crystal, space group, case, method, remark, net magnetization [μB per atom], expt.
Ag4 Co1 Ni2 Pt1, I4mm, -, PBEsol+SOC, -, 0.31, -
Au2 Cu1 F8, P1̄, -, r²SCAN+rVV10, -, 0.09, -
Au3 Zr2, P4/nmm, -, r2SCAN meta-GGA, -, 0.05, -
PbHgMnCl6, P-31c, -, r²SCAN+U+rVV10, -, 0.00, -
cristobalite-like GeSe₂, I4̄2d, -, r²SCAN+rVV10, -, 0.00, -
Ac1 Rb2 Te4 U1, P2/m, -, r²SCAN+rVV10, -, 0.38, -
ordered BaGa₀.₂₅Al₀.₇₅, Pmm2, -, r2SCAN meta-GGA, -, 0.29, -
Ag1 As24 N8 Sn15 Zn16, P1, -, r2SCAN meta-GGA, the magnetic order is undecided, 0.00, -
Fe2 Mn1 Sn1, P4/mmm, same cell size and shape as MnFe₂Al, TASK, -, 0.84, "unstrained Fe2 Mn1 Sn1 (P63/mmc): saturation moment per atom 1.468 μB (polycrystal, 10 K)"
Ba1 Ce2 S8 Si2, Cc, -, r²SCAN+rVV10, -, 0.15, -
Ge1 Ta3, I4̄, -, r2SCAN meta-GGA, -, 0.00, -
O1 Pb1, R3, -, r2SCAN meta-GGA, -, 0.00, -